Calculated properties

DFT-r2SCAN predicts that orthorhombic lanthanum gallate (No. 62) has an isotropic modulus of rigidity of 88.9 GPa, a polycrystalline Poisson's ratio ν of 0.288, an elastic modulus C11 of 285 GPa, an elastic modulus C12 of 109 GPa, an elastic modulus C33 of 333 GPa and an elastic modulus C44 of 103 GPa.

r2SCAN+D3 gives PbF2 (Fm-3m) an isotropic modulus of rigidity of 24.8 GPa, an isotropic Young's modulus of 67.3 GPa, a polycrystalline Poisson's ratio ν of 0.358, an elastic modulus C11 of 115 GPa, an elastic modulus C12 of 61.2 GPa and an elastic modulus C13 of 61.2 GPa. Experimentally, PbF2 (Fm-3m) has a shear modulus of 22.97 GPa (fluorite, single crystal, 300 K, Hill average of single-crystal constants, ultrasonic pulse), a Young's modulus of 60.6 GPa (β), a Poisson's ratio of 0.33 (β), a C11 of 88.8 GPa (fluorite, single crystal) and a C12 of 47.2 GPa (cubic, single crystal, 300 K).

revPBE predicts that Re2P (No. 62) has an isotropic modulus of rigidity of 181 GPa, an isotropic Young's modulus of 451 GPa, a polycrystalline Poisson's ratio ν of 0.242, an elastic modulus C11 of 619 GPa, an elastic modulus C12 of 197 GPa and an elastic modulus C13 of 183 GPa.

r2SCAN0 predicts that YAlO3 (Pnma) has an isotropic modulus of rigidity of 134 GPa, an isotropic Young's modulus of 334 GPa, a polycrystalline Poisson's ratio ν of 0.249, an elastic modulus C11 of 334 GPa, an elastic modulus C12 of 144 GPa and an elastic modulus C13 of 138 GPa.

r2SCAN+D4 gives cobalt carbonate (No. 167) an isotropic modulus of rigidity of 61.8 GPa, an isotropic Young's modulus of 161 GPa, a polycrystalline Poisson's ratio ν of 0.306, an elastic modulus C11 of 270 GPa, an elastic modulus C12 of 121 GPa and an elastic modulus C13 of 87.7 GPa.

optB88-vdW predicts that rock-salt SrSe (Fm-3m) has an isotropic modulus of rigidity of 29.1 GPa, an isotropic Young's modulus of 71.8 GPa, a polycrystalline Poisson's ratio ν of 0.232, an elastic modulus C11 of 105 GPa, an elastic modulus C12 of 14.3 GPa and an elastic modulus C13 of 14.3 GPa.

SCAN gives Ta4AlC3 (No. 194) an isotropic modulus of rigidity of 156 GPa, an isotropic Young's modulus of 389 GPa, a polycrystalline Poisson's ratio ν of 0.245, an elastic modulus C11 of 487 GPa, an elastic modulus C12 of 146 GPa and an elastic modulus C13 of 148 GPa. Experimentally, it has a shear modulus of 132 GPa, a Young's modulus of 324 GPa and a Poisson's ratio of 0.23 (β).

r2SCAN+D3 predicts that otavite (cadmium carbonate) (No. 167) has an isotropic modulus of rigidity of 36.6 GPa, an isotropic Young's modulus of 98.9 GPa, a polycrystalline Poisson's ratio ν of 0.350, an elastic modulus C11 of 200 GPa, an elastic modulus C12 of 106 GPa and an elastic modulus C13 of 85.1 GPa.

r2SCAN+D3 predicts that GdCOB (No. 8) has an isotropic modulus of rigidity of 43.5 GPa, an isotropic Young's modulus of 115 GPa, a polycrystalline Poisson's ratio ν of 0.326, an elastic modulus C11 of 178 GPa, an elastic modulus C12 of 71.9 GPa and an elastic modulus C13 of 88.4 GPa.

DFT-HSE06 predicts that palladium cobaltate delafossite has an isotropic modulus of rigidity of 106 GPa, an isotropic Young's modulus of 276 GPa, a polycrystalline Poisson's ratio ν of 0.302, an elastic modulus C11 of 363 GPa, an elastic modulus C12 of 128 GPa and an elastic modulus C13 of 132 GPa.

HSE06+D3 gives alpha-Sr3(PO4)2 (R-3m) an isotropic modulus of rigidity of 53.3 GPa, an isotropic Young's modulus of 136 GPa, a polycrystalline Poisson's ratio ν of 0.276, an elastic modulus C11 of 167 GPa, an elastic modulus C12 of 66.6 GPa and an elastic modulus C13 of 58.0 GPa.

r2SCANh predicts that manganese tetraboride (No. 14) has an isotropic modulus of rigidity of 275 GPa, an isotropic Young's modulus of 626 GPa, a polycrystalline Poisson's ratio ν of 0.135, an elastic modulus C11 of 577 GPa, an elastic modulus C12 of 80.6 GPa and an elastic modulus C13 of 104 GPa.